Formula & Symmetry & System & Method & Result & measured \\
\hline
SnPtMgLi & F$\bar{4}$3m & - & GGA-PBEsol & lowest ω$_{opt}$(Γ) (< 0 if imaginary) 120.5 cm^-1; orientation-averaged linear thermal expansion coefficient α$_L$(300 K) 15.45 ×10⁻⁶ K⁻¹; Grüneisen constant γ at 300 K 1.955; C$_p$(300 K) 94.60 J/(mol K); S(298.15 K) 131.64 J/(mol K) & - \\
In$_3$BSb$_4$ & P$\bar{4}$3m & - & PET-OMAD-S (machine-learned potential) & lowest ω$_{opt}$(Γ) (< 0 if imaginary) 43.73 cm^-1; orientation-averaged linear thermal expansion coefficient α$_L$(300 K) 6.792 ×10⁻⁶ K⁻¹; Grüneisen constant γ at 300 K 0.804; C$_p$(300 K) 187.52 J/(mol K); S(298.15 K) 315.04 J/(mol K) & - \\
A15 W$_3$Si & - & - & GGA-PBEsol & lowest ω$_{opt}$(Γ) (< 0 if imaginary) 108.8 cm^-1; orientation-averaged linear thermal expansion coefficient α$_L$(300 K) 5.673 ×10⁻⁶ K⁻¹; Grüneisen constant γ at 300 K 1.942; C$_p$(300 K) 93.96 J/(mol K); S(298.15 K) 121.44 J/(mol K) & - \\
half-Heusler BiPdY & - & - & PET-OMAD-S (machine-learned potential) & lowest ω$_{opt}$(Γ) (< 0 if imaginary) 128.6 cm^-1; orientation-averaged linear thermal expansion coefficient α$_L$(300 K) 11.98 ×10⁻⁶ K⁻¹; Grüneisen constant γ at 300 K 1.821; C$_p$(300 K) 74.04 J/(mol K); S(298.15 K) 122.76 J/(mol K) & - \\
CdZnTe2 & P-4m2 & - & GGA-PBEsol & lowest ω$_{opt}$(Γ) (< 0 if imaginary) 43.56 cm^-1; orientation-averaged linear thermal expansion coefficient α$_L$(300 K) 7.097 ×10⁻⁶ K⁻¹; Grüneisen constant γ at 300 K 0.745; C$_p$(300 K) 97.32 J/(mol K); S(298.15 K) 177.60 J/(mol K) & - \\
L12 ScAl3 & Pm-3m & - & GGA-PBEsol & lowest ω$_{opt}$(Γ) (< 0 if imaginary) 241.0 cm^-1; orientation-averaged linear thermal expansion coefficient α$_L$(300 K) 12.50 ×10⁻⁶ K⁻¹; Grüneisen constant γ at 300 K 1.564; C$_p$(300 K) 91.16 J/(mol K); S(298.15 K) 93.56 J/(mol K) & linear thermal expansion coefficient = 16 10⁻⁶/K (polycrystal, 298 to 1173 K, push-rod dilatometry) \\
InCuS$_2$ & R$\bar{3}$m & - & GGA-PBEsol & lowest ω$_{opt}$(Γ) (< 0 if imaginary) 72.17 cm^-1; orientation-averaged linear thermal expansion coefficient α$_L$(300 K) 2.900 ×10⁻⁶ K⁻¹; linear thermal expansivity normal to the c-axis at 300 K 3.776 ×10⁻⁶ K⁻¹; linear thermal expansion coefficient parallel to the c axis at 300 K 1.148 ×10⁻⁶ K⁻¹; Grüneisen constant γ at 300 K 0.288; C$_p$(300 K) 91.12 J/(mol K) & - \\
Co2ZrSi2 & I4/mmm & at 5 GPa & PET-OMAD-S (machine-learned potential) & lowest ω$_{opt}$(Γ) (< 0 if imaginary) 180.9 cm^-1; orientation-averaged linear thermal expansion coefficient α$_L$(300 K) 7.629 ×10⁻⁶ K⁻¹; Grüneisen constant γ at 300 K 1.735; C$_p$(300 K) 105.90 J/(mol K); S(298.15 K) 109.10 J/(mol K) & - \\
L12 Al$_3$Zr & Pm$\bar{3}$m & - & PET-OMAD-S (machine-learned potential) & lowest ω$_{opt}$(Γ) (< 0 if imaginary) 205.3 cm^-1; orientation-averaged linear thermal expansion coefficient α$_L$(300 K) 14.47 ×10⁻⁶ K⁻¹; Grüneisen constant γ at 300 K 1.870; C$_p$(300 K) 92.28 J/(mol K); S(298.15 K) 104.04 J/(mol K) & Al3Zr (tetragonal, I4/mmm): linear thermal expansion coefficient = 12.1 10⁻⁶/K \\
WSTe & F$\bar{4}$3m & - & GGA-PBEsol & lowest ω$_{opt}$(Γ) (< 0 if imaginary) 55.19 cm^-1; orientation-averaged linear thermal expansion coefficient α$_L$(300 K) 8.561 ×10⁻⁶ K⁻¹; Grüneisen constant γ at 300 K 0.985; C$_p$(300 K) 70.59 J/(mol K); S(298.15 K) 103.05 J/(mol K) & - \\
Ga$_2$IrLi & Fm$\bar{3}$m & at a pressure of 3 GPa & PET-OMAD-S (machine-learned potential) & lowest ω$_{opt}$(Γ) (< 0 if imaginary) 155.3 cm^-1; orientation-averaged linear thermal expansion coefficient α$_L$(300 K) 12.42 ×10⁻⁶ K⁻¹; Grüneisen constant γ at 300 K 1.865; C$_p$(300 K) 92.64 J/(mol K); S(298.15 K) 127.28 J/(mol K) & - \\
TiNi2Sn & Fm-3m & at 8 GPa & GGA-PBEsol & lowest ω$_{opt}$(Γ) (< 0 if imaginary) 135.1 cm^-1; orientation-averaged linear thermal expansion coefficient α$_L$(300 K) 12.42 ×10⁻⁶ K⁻¹; Grüneisen constant γ at 300 K 2.611; C$_p$(300 K) 98.20 J/(mol K); S(298.15 K) 139.84 J/(mol K) & TiNi2Sn (cubic full Heusler, Fm-3m) at ambient pressure: linear thermal expansion coefficient = 13.3 10⁻⁶/K (295 K, dilatometry) \\
In3GaP4 & P-4m2 & - & PET-OMAD-S (machine-learned potential) & lowest ω$_{opt}$(Γ) (< 0 if imaginary) 59.77 cm^-1; orientation-averaged linear thermal expansion coefficient α$_L$(300 K) 4.937 ×10⁻⁶ K⁻¹; Grüneisen constant γ at 300 K 0.653; C$_p$(300 K) 180.48 J/(mol K); S(298.15 K) 248.96 J/(mol K) & - \\
LiRuGa2 & Fm-3m & - & GGA-PBEsol & lowest ω$_{opt}$(Γ) (< 0 if imaginary) 174.1 cm^-1; orientation-averaged linear thermal expansion coefficient α$_L$(300 K) 12.50 ×10⁻⁶ K⁻¹; Grüneisen constant γ at 300 K 1.741; C$_p$(300 K) 92.92 J/(mol K); S(298.15 K) 124.32 J/(mol K) & - \\
Mg3Sb2 & P-3m1 & at 2 GPa & PET-OMAD-S (machine-learned potential) & lowest ω$_{opt}$(Γ) (< 0 if imaginary) 78.88 cm^-1; orientation-averaged linear thermal expansion coefficient α$_L$(300 K) 19.58 ×10⁻⁶ K⁻¹; linear thermal expansivity normal to the c-axis at 300 K 13.73 ×10⁻⁶ K⁻¹; linear thermal expansion coefficient parallel to the c axis at 300 K 31.28 ×10⁻⁶ K⁻¹; Grüneisen constant γ at 300 K 1.875; C$_p$(300 K) 121.50 J/(mol K) & Mg3Sb2 (P-3m1) at ambient pressure: linear thermal expansion coefficient = 22.3 10⁻⁶/K (polycrystal, 300 to 773 K, dilatometry); Mg3Sb2 (trigonal, CaAl2Si2-type, P-3m1) at ambient pressure: linear thermal expansion coefficient = 18.8 10⁻⁶/K (in the basal plane, 299 to 770 K, multi-temperature synchrotron powder XRD), linear thermal expansion coefficient = 24.2 10⁻⁶/K (along c, 299 to 770 K, multi-temperature synchrotron powder XRD); Mg3Sb2 (α, P-3m1) at ambient pressure: heat capacity = 29.862 cal/(mol K) (298 K) \\
Pd$_2$Ta & Immm & - & PET-OMAD-S (machine-learned potential) & lowest ω$_{opt}$(Γ) (< 0 if imaginary) 116.0 cm^-1; orientation-averaged linear thermal expansion coefficient α$_L$(300 K) 9.394 ×10⁻⁶ K⁻¹; Grüneisen constant γ at 300 K 2.320; C$_p$(300 K) 73.17 J/(mol K); S(298.15 K) 108.21 J/(mol K) & - \\